Simulation summary

r²SCAN+rVV10 predicts that monoclinic Fe5GeTe2 (space group No. 8) has a cell volume per atom of 17.9 Å³ per atom.

DFT-r2SCAN predicts that trigonal NaCu6As3 (space group No. 162) has a formation energy of -0.10 eV per atom.

DFT-HSE06 gives hexagonal Ba2PtH4 (space group No. 187) a calculated energy band gap of 0.74 eV.

PBEsol+DMFT at 600 K with a fixed double counting gives Co3TeSe2 (space group Pmmn) (double counting: fixed, kelvin: 600) a magnetic-ion PDOS normalized to the total DOS at the poorer DMFT gap edge (0 when the gap is absent or determined by a wide band) of 0.0 %.

DFT-PBE predicts that alpha-Li2O has a cell volume per atom of 8.3 Å³ per atom. Measurements on it find a volume of 8.22 Å³/atom (diffraction).

DFT-r2SCAN gives the hexagonal HgZnS2(10-10) surface (space group No. 186) (d_slab = 3.4 Å) a nearest-neighbor distance averaged over all atoms of 2.296 Å, a film thickness (nucleus to nucleus) of 2.571 Å and a separation of the closest pair of atoms of 2.238 Å.

DFT-PBE predicts that trigonal InGaAlP3 (space group No. 156) (-1% (0001) biaxial strain) (remark: doubtful) has an electron effective mass of 0.14 m_0.

DFT-r2SCAN gives cubic Li2NiSb (space group No. 216) a magnetic moment per atom of 0.00 μB per atom.

DFT-PBEsol gives KI (space group Fm-3m) (at 3 GPa) a lattice parameter a of 6.642 Å, a crystallographic density Dx of 3.763 g/cm^3, a nearest-neighbor distance averaged over all atoms of 3.321 Å, a shortest center-to-vertex distance in the K coordination polyhedron of 3.321 Å, a longest K bond length in the first coordination shell of 3.321 Å and a relative volume variation of -15.11 %. When KI (Fm-3m) at ambient pressure is measured, a = 7.05 Å (298 K). When KI (NaCl type, Fm-3m) at ambient pressure is measured, the density is 3.114 g/cm³.

HSEsol gives rhombohedral KZn4P3 (space group No. 166) a cell volume per atom of 19.6 Å³ per atom. In experiments on it, the volume is 20.19 Å³/atom (200 K, diffraction).

GW (G0W0@PBEsol) gives zinc-blende BAs a calculated energy band gap of 1.75 eV. Experimentally, it has a band gap of 1.82 eV (zincblende).

GW (G0W0@LDA) predicts that brucite MgH2O2 (space group No. 164) (+2% (0001) biaxial strain) has a calculated smallest direct gap of 7.400 eV.

rev-vdW-DF2 predicts that triclinic TlZnCl4 (space group No. 1) has a calculated minimum direct energy gap of 1.39 eV.

DFT-PBEsol gives C15 CaAl2 (space group Fd-3m) an Allen–Dynes logarithmic average frequency of 24.0 meV and a product λ⟨ω²⟩ of EPC constant and mean square phonon frequency of 220 meV².

the Bethe-Salpeter equation (on r²SCAN's bands) predicts that monoclinic Y(OH)2Br (space group No. 11) has a total oscillator strength f_tot of the first bright exciton of 0.27 per nm³, an exciton singlet–triplet splitting of 32.7 meV, a BSE binding energy of the lowest singlet exciton of 0.646 eV, an energy of the first bright exciton relative to the lowest singlet exciton of 434 meV and an energy of the first non-dark singlet exciton relative to the lowest singlet of 368 meV.

r²SCAN+rVV10, from the optical spectrum predicts that LuCI (space group C2/m) has a plasma frequency of the conduction electrons of 3.16 eV.

DFT-r2SCAN predicts that chalcopyrite ZnGeAs2 has a cell volume per atom of 22.5 Å³ per atom. In the lab, ZnGeAs2 (I-42d) shows a volume of 22.40 Å³/atom (diffraction).

r²SCAN+rVV10 predicts that SbOF (space group P21/m) has a formation energy of -1.91 eV per atom.

DFT-r2SCAN predicts that Cu3Ni2SbO6 (space group C2/m) has a crystallographic density Dx of 6.27 g/cm^3, an energy above the convex hull of competing phases of -35 meV atom⁻¹ and an atomization energy per atom of 4.47 eV per atom.

DFT-r2SCAN gives rock-salt LiF a cell volume per atom of 7.9 Å³ per atom. Experimentally, it has a volume of 8.17 Å³/atom (diffraction).

DFT-PBE predicts that the (10-10) surface of Cd3Hg3S3TeSe2 (space group P31m) (12.8 Å film) (remark: doubtful: it includes the strain energy of another functional's geometry) has a γ_surf of 0.16 J m-2.

DFT-PBEsol predicts that O3-NaScO2 (space group No. 166) (at 4 GPa) has a cell volume per atom of 11.1 Å³ per atom. Experiment gives NaScO2 (R-3m) at ambient pressure a volume of 11.77 Å³/atom (diffraction).

GW (G0W0@PBE) gives trigonal Ge3Si5 (space group No. 156) (-1% (0001) biaxial strain) a calculated energy band gap of 0.67 eV.

DFT-r2SCAN gives Rh3In2S2 (space group R-3m) a crystallographic density Dx of 8.03 g/cm^3, an energy above the convex hull of competing phases of -42 meV atom⁻¹, an atomization energy per atom of 4.48 eV per atom and a density of states at the Fermi energy of 0.46 per eV per atom.